NaCaIn4N4 (space group P2/m); r²SCAN+rVV10 (remark: the magnetic order is undecided); total magnetic moment per atom 0.00 μB/atom
gold copper sulfide Au$_3$CuS$_2$ (space group I4$_1$/amd); LAK; hole effective mass (harmonic mean over directions) 0.240 m0
Ca$_2$CrSbO$_6$ (space group C2/m), parallel (FM) spin order; TM; maximum local spin moment 2.735 Bohr magnetons; vs lab value: Ca2CrSbO6 (P21/c): ordered moment = 2.6 μB (for Cr, low-temperature neutron powder diffraction)
ThMn12-type YFe12 (space group I4/mmm); r2SCAN meta-GGA; EFG tensor eigenvalue V$_{zz}$ for Y 1.61 ×10²¹ V/m²; Y quadrupolar asymmetry parameter η$_Q$ 0.00
Cd$_2$BeSeTe$_2$ (space group Imm2); PBEsol+D3(BJ); calculated minimum direct band gap 0.784 eV
face-centered cubic Au(110) on rhombohedral CdCN$_2$(01$\bar{1}$2); r²SCAN+rVV10 (remark: this method failed a lab check: work of separation); work of interfacial separation 0.881 J m⁻²
Ti3VIn2C2 (space group P3m1); r2SCAN meta-GGA; EFG tensor eigenvalue V$_{zz}$ for V 1.16 ×10²¹ V/m²; V quadrupolar asymmetry parameter η$_Q$ 0.07; magnitude of C$_Q$(V) 1.46 MHz; highest V NQR frequency 0.313 MHz
FePd3 (space group I4/mmm); r2SCAN meta-GGA; saturation magnetization 0.84 T; spin polarization ratio at the Fermi level -33 %; vs lab value: FePd3 (Pm-3m): saturation moment per atom = 1.09 μB (experimental moment per formula unit)